Computed values

| crystal | symmetry | system | theory | remark | result | expt. |
|---|---|---|---|---|---|---|
| monoclinic Al2V2O7 | #15 | at 300 K | r2SCAN+U | - | lattice thermal conductivity (a) 4.9 W/(m K); lattice thermal conductivity (b) 4.9 W/(m K); lattice thermal conductivity (c) 4.5 W/(m K) | - |
| K2BaCd2Te4 | P-1 | Sb substituting for Cd, 1 in 6 | PBEsol | - | substitution energy 1.76 eV | - |
| tetragonal Ba2Au3ZnSn4 | #115 | - | r2SCAN | - | nearest neighbours (Au–Sn) 2.75 Å; nearest neighbours (Zn–Sn) 2.79 Å; nearest neighbours (Ba–Sn) 3.63 Å | - |
| Pd8AuTe2 | C2/m | - | r2SCAN | - | states at the Fermi level per eV per atom of its element (Pd 4d) 0.38; states at the Fermi level per eV per atom of its element (Au 5d) 0.21; states at the Fermi level per eV per atom of its element (Te 5s) 0.052; states at the Fermi level per eV per atom of its element (Te 5p) 0.53 | - |
| rhombohedral ZnReF6 | #148 | - | HSE06 | - | computed least direct gap 4.07 eV | - |
| tetragonal Cs4US4 | #121 | - | r2SCAN+rVV10 | - | energy above hull 73 meV/atom; cohesive energy 3.85 eV/atom; density 4.19 g/cm³; formation energy with spin-orbit coupling -1.477 eV/atom | - |
| trigonal BaCu2GeS4 | #152 | +0.8% biaxial strain in the (0001) plane | revPBE0 | - | computed band gap 3.18 eV | unstrained BaCu2GeS4 (P3121): band gap = 2.49 eV (UV-vis diffuse reflectance) |
| rhombohedral CdSn2As2(01-12) surface | #166 | outermost layer Sn, subsurface As | r2SCAN+rVV10 | - | tensile surface stress averaged over directions 0.5 N/m | - |
| tetragonal Y2Pt9Ge | #123 | - | r2SCAN | - | unscreened plasma energy of free electrons 3.28 eV; least unscreened plasma energy over polarisations 2.79 eV; lowest plasmon 13.00 eV; sunlight absorbed by an opaque piece 43 %; daylight through a 10 nm film 15 %; width of hyperbolic range 0.00 eV | - |
| cubic LiPt2 | #227 | - | HSE06 | - | volume 16.7 Å³/atom | volume = 18.29 Å³/atom (diffraction) |
| hexagonal La5Sn3Cl | #193 | - | r2SCAN | metallic, and in good metals electrons carry most of the heat | bulk over shear modulus 1.68; longitudinal sound speed 3.95 km/s; transverse sound speed 2.27 km/s; mean sound speed 2.52 km/s; Debye temperature 239 K; minimum lattice thermal conductivity 0.48 W/(m K) | - |
| orthorhombic C10H6O4 | #43 | - | r2SCAN+rVV10 | - | mean electron effective mass 6.40 m_e | - |
| RuCo2NiSi8 | P4/mmm | - | r2SCAN | - | lattice constant a 5.346 Å; lattice constant c 5.545 Å; density 5.264 g/cm³; mean distance to the nearest neighbour 2.317 Å; shortest distance from Ni to its first shell of neighbours 2.365 Å; longest distance from Ni to its first shell of neighbours 2.365 Å | - |
| monoclinic Y2Co2SnGeC | #8 | - | r2SCAN | - | states at the Fermi level per eV per atom of its element (C 2p) 0.17 | - |
| KCuThSe2S | Cmcm | - | r2SCAN+rVV10 shifted to the HSE06 gap | - | refractive index at 589 nm (along a) 2.68; refractive index at 589 nm (along b) 2.44; refractive index at 589 nm (along c) 2.66 | - |
| spinel ZnIn2O4 | Fd-3m | O vacancy, in the growth that favours it most | r2SCAN with HSE06 band edges | further charges may be stable | formation energy with Fermi level in mid gap -0.60 eV | - |